GW (G₀W₀@HSE06) run on CdSnSb2 (I-42d) finished: calculated Eg^dir = 0.16 eV, Z factor at the valence band edge = 0.75, quasiparticle renormalization factor Z at the CBM = 0.76
HSE06 run on Ca2AsI (R-3m, No. 166) finished: calculated Eg^dir = 2.64 eV, ρ = 3.74 g cm⁻³, decomposition energy (negative if stable) = -37 meV/atom
HSE06 run on C22H28I4N4O2PtS2 (P-1, No. 2) finished: calculated Eg^dir = 2.55 eV, calculated SOC-corrected band gap = 2.18 eV, calculated minimum direct band gap with spin-orbit coupling = 2.37 eV
HSE06 run on Cr2Cu5O10 (P-1, No. 2) finished: calculated Eg^dir = 1.66 eV
HSE06 run on InScTe3 (P3m1, No. 156) finished: calculated Eg^dir = 1.35 eV, calculated SOC-corrected band gap = 0.87 eV
HSE06 run on KSrN3H6 (P21/c, No. 14) finished: calculated Eg^dir = 3.62 eV, calculated SOC-corrected band gap = 3.55 eV
MS2 run on fluorite cadmium fluoride (Fm-3m, No. 225) finished: calculated Eg^dir = 3.79 eV [lab value: smallest direct gap = 8.7 eV]
r²SCAN+U run on CrGeMoO6 (P42nm, No. 102) finished: calculated Eg^dir = 1.42 eV
HSE06 run on Nd4N2Te3 (Pnma, No. 62) (remark: 4f levels left out) finished: calculated Eg^dir = 1.60 eV, calculated SOC-corrected band gap = 1.33 eV, calculated minimum direct band gap with spin-orbit coupling = 1.56 eV
HSE06 run on ZnEuCsS3 (Cmcm, No. 63) finished: calculated Eg^dir = 1.37 eV
HSE06 run on Hf3Rb4S14 (C2/c, No. 15) finished: calculated Eg^dir = 2.87 eV, calculated SOC-corrected band gap = 2.85 eV, calculated minimum direct band gap with spin-orbit coupling = 2.87 eV
HSE06 run on BaAgP1−xSbx (x = 0.767) (P63/mmc, No. 194), chemically disordered alloy finished: calculated Eg^dir = 1.11 eV, calculated bowing parameter b of the energy gap = -0.10 eV
GW (G₀W₀@r²SCAN) run on Bi2Ba3O6 (I4/mmm, No. 139) finished: calculated Eg^dir = 2.08 eV, Z factor at the valence band edge = 0.77, quasiparticle renormalization factor Z at the CBM = 0.80, calculated SOC-corrected band gap = 1.42 eV, calculated minimum direct band gap with spin-orbit coupling = 1.74 eV
r²SCAN+rVV10 run on GaSb3O6 (P-3, No. 147) finished: calculated Eg^dir = 3.45 eV
HSE06 run on C14H17NO3S (P21, No. 4) finished: calculated Eg^dir = 5.22 eV, calculated SOC-corrected band gap = 5.22 eV
HSE06 run on cesium lithium molybdate (P63, No. 173) finished: calculated Eg^dir = 6.09 eV, calculated SOC-corrected band gap = 6.08 eV [lab value: CsLiMoO4 (F-43m): optical gap = 4.2 eV (single crystal, optical absorption edge)]
HSE06 run on Cu2TlKCl4 (I222, No. 23) finished: calculated Eg^dir = 4.17 eV, calculated SOC-corrected band gap = 3.40 eV, calculated minimum direct band gap with spin-orbit coupling = 3.40 eV
HSE06 run on C4H4N6O2 (P21/c, No. 14) finished: calculated Eg^dir = 2.74 eV, calculated SOC-corrected band gap = 2.74 eV
HSE06 run on ullmannite-type IrBiSe finished: calculated Eg^dir = 1.61 eV
HSE06 run on Sn2Zn2SbP3 (C2, No. 5) finished: calculated Eg^dir = 1.06 eV, calculated SOC-corrected band gap = 0.99 eV
HSE06 run on NbAlBa4O8 (P21/c, No. 14) finished: calculated Eg^dir = 4.50 eV, calculated SOC-corrected band gap = 4.49 eV
GW (G₀W₀@r²SCAN) run on W2NaRb3O8 (P-3m1, No. 164) finished: calculated Eg^dir = 7.68 eV, Z factor at the valence band edge = 0.78, quasiparticle renormalization factor Z at the CBM = 0.87, calculated SOC-corrected band gap = 7.64 eV, calculated minimum direct band gap with spin-orbit coupling = 7.65 eV
HSEsol run on CsPb2PoCO3F (R3m, No. 160) finished: calculated Eg^dir = 2.40 eV, ρ = 6.41 g cm⁻³
r²SCANh run on NaInSn2 (P212121) finished: calculated Eg^dir = 0.95 eV, calculated SOC-corrected band gap = 0.62 eV, ρ = 5.24 g cm⁻³, decomposition energy (negative if stable) = 1 meV/atom